Simulation summary

crystal, space group, case, method, remark, result, expt.
SnCu2Cl6, R3, "O_Cl (site 2 of 2), 1 in every 24 substituted", HSE06+D3(BJ), doubtful, calculated maximum gap around the Fermi energy 1.735 eV, -
C24H22I6S6, P-1, -, r2SCAN+rVV10, -, effective mass of holes at an angle of 13° to [011] 1.2 m₀; m* of holes at 22° from the a-axis 4.6 m₀; effective mass of holes at an angle of 8° to [11−1] 6.3 m₀, -
Ce2Fe17C3, R-3m, -, r2SCAN with spin–orbit coupling, -, MAE/V -0.53 MJ/m³; magneto-crystalline anisotropy energy E_MCA -0.049 meV per magnetic atom; net spin magnetization 1.72 T, -
GaMg2CuSe4, I-42m, "temperature: 300, mass of: Ga, mass: 114.8", "Boltzmann equation in r2SCAN, with Ga's mass set to 114.8", -, "average lattice thermal conductivity at 300 K (BTE, r2SCAN) with the atomic mass of one element changed 5.98 W m-1 K-1; lattice thermal conductivity along the most conductive direction at 300 K (BTE, r2SCAN, atomic mass of one element changed) 6.18 W m-1 K-1; lattice thermal conductivity along the least conductive direction at 300 K (BTE, r2SCAN, one element's atomic mass modified) 5.57 W m-1 K-1; r2SCAN-BTE phonon thermal conductivity anisotropy factor (highest/lowest direction) at 300 K after changing the atomic mass of one element 1.11; direction-averaged κ_L at 300 K without isotope scattering (r2SCAN phonon BTE, modified atomic mass for one element) 6.10 W m-1 K-1; r²SCAN BTE mode-averaged phonon linewidth normalized by frequency at 300 K with mass substitution on one element 1.60 %", -
MgZn2S3, Cmc21, at 600 K, r²SCAN, -, a-axis κ_ph within one 100 nm crystallite 3.2 W m-1 K-1; b-axis κ_ph within one 100 nm crystallite 3.5 W m-1 K-1; phonon thermal conductivity in the c direction inside one 100 nm grain 4.0 W m-1 K-1, -
SnPt6Y2, C2/m, -, r²SCAN, -, reflectance at 450 nm 54 %; reflectance at 550 nm 56 %; reflectance at 633 nm 56 %; reflectance at 650 nm 57 %, -
RuCu2AgF8, P-1, -, r2SCAN+U, -, shortest Cu–F distance 1.88 Å; shortest Ru–F distance 1.97 Å; shortest Ag–F distance 2.31 Å, -
Ag2CdGeTe2Se2, C2, (100) surface, RPBE, relaxed again to a volume 10% larger than its try's, energy of hydrogen adsorption with the revised Perdew–Burke–Ernzerhof (RPBE) functional 0.92 eV, -
Y5Sb4Te, Immm, -, r2SCAN+rVV10, -, volumetric mass density 5.97 g/cm³; ΔE vs. competing phases 3 meV per atom; cohesive energy per atom 5.01 eV per atom; DOS at E_F 0.21 per eV per atom, -
BiSn3Pt4Ba2, P-4m2, -, r²SCAN, -, reflectance at 450 nm 40 %; reflectance at 550 nm 58 %; reflectance at 633 nm 64 %; reflectance at 650 nm 64 %, -
ordered BiOI0.75Cl0.25, Amm2, -, r2SCAN+rVV10, -, B_0 34 GPa, -
6H-MoCr2Ba3O9, -, -, r2SCAN+U, -, dE_g/dP -17.6 meV/GPa; calculated change in band gap per unit volumetric strain 2.46 eV; calculated rate of change of the minimum vertical gap with the natural logarithm of volume 2.25 eV; logarithmic derivative of the magnetic moment with respect to volume 0.28; bulk modulus −V(∂P/∂V) 140 GPa, -
PtCoMnV, Pmmm, -, r²SCAN, -, heat of formation -0.41 eV per atom, -
Pt7Al3O6, P-3m1, -, r²SCAN, -, volume per atom 11.7 Å³ per atom, -
zinc blende gallium arsenide, -, "diffusion of interstitial Na, singly positive", r²SCAN, -, three-dimensional migration energy 1.01 eV, -
monolayer Bi2Te3 in contact with TaN (100), -, -, r2SCAN+rVV10 with HSE06 band edges, "this method failed a lab check: a barrier's change between two contacts, against spectra", p-SBH 1.64 eV, -
PaLaSr2P4, P2/m, -, r2SCAN+rVV10 shifted to the HSE06 gap, -, static refractive index n(0) 3.36; high-frequency dielectric constant ε_∞ 11.3; real part of the complex refractive index at 589 nm 3.55; zero-frequency electronic birefringence Δn(0) 0.276; Δn(589 nm) 0.764; direct absorption edge (α = 1 μm⁻¹) 1.00 eV, -
Be4Ba4Si19(411) surface, I-43m, -, r²SCAN, may be polar, γ_surf 1.22 J/m², -
Fe14MnCr, Cmmm, -, r²SCAN, -, heat of formation 0.04 eV per atom, -
VO2(M1), P21/c, -, r2SCAN+U, -, dω_max/dP 4.0 cm-1/GPa; Gruneisen parameter of the highest phonon mode 1.02; B 208 GPa, "bulk modulus 213 GPa (monoclinic M1, 300 K, high-pressure powder XRD)"
AlCu2Se2S, Cc, -, r²SCAN, -, elastic shear modulus 24.6 GPa; Young modulus 66.8 GPa; Poisson coefficient 0.36; volumetric mass density 4.74 g/cm³; bulk modulus −V(∂P/∂V) 77.1 GPa; elastic anisotropy (universal index) 1.2, -
SnY6Sb2Te3, C2/m, -, r2SCAN+rVV10, -, heat of formation -1.46 eV per atom, -
K2ZnNp3O12, C2/m, -, r²SCAN, -, net spin moment with SOC 0.95 μB per formula unit, -
MnCuRb2S4, Fddd, -, r2SCAN+rVV10, -, EFG tensor eigenvalue V_zz for S -7.02 ×10²¹ V/m²; EFG asymmetry parameter η at the S site 0.83; magnitude of the S quadrupole coupling constant 11.8 MHz; highest pure quadrupole resonance frequency of sulfur 6.53 MHz, -
Ir2TiZrLa, I-4m2, -, r²SCAN, -, volume per atom 21.5 Å³ per atom, -
zinc blende boron arsenide, -, "diffusion of interstitial vanadium, net charge 0, unpaired electrons: 1", HSE, "If the spin changes on the way, to 3 unpaired electrons, the barrier in r2SCAN could be as low as 2.75 eV; If the spin changes on the way, to 3 unpaired electrons, the barrier in HSE06 could be as low as 2.60 eV", three-dimensional migration energy 3.08 eV, -
TiWAs, P-62m, -, GGA-PBEsol, -, DOS near E_F (about ±0.2 eV) 0.382 states/eV per atom, -
Ir4Eu3Ge4, I-43m, -, r²SCAN, -, elastic shear modulus 51.5 GPa; Young modulus 137 GPa; Poisson coefficient 0.33; volumetric mass density 11.2 g/cm³; bulk modulus −V(∂P/∂V) 132 GPa; elastic anisotropy (universal index) 0.01, -
VNpKBr6, P-31c, -, r2SCAN+U, -, convex hull distance ΔE_hull 42 meV per atom; volumetric mass density 4.18 g/cm³, -
RhCoMnSb, F-43m, -, r²SCAN, -, reflectance at 450 nm 44 %; reflectance at 550 nm 51 %; reflectance at 633 nm 43 %; reflectance at 650 nm 41 %, -
C12H14O2, P-1, -, r2SCAN+rVV10, -, volume per atom 8.5 Å³ per atom, -
C16H20CoO10, P-1, -, r2SCAN+rVV10, -, opposite-spin valence band edge below the VBM 0.40 eV; fully spin-polarised energy range at the bottom of the conduction band 0.68 eV, -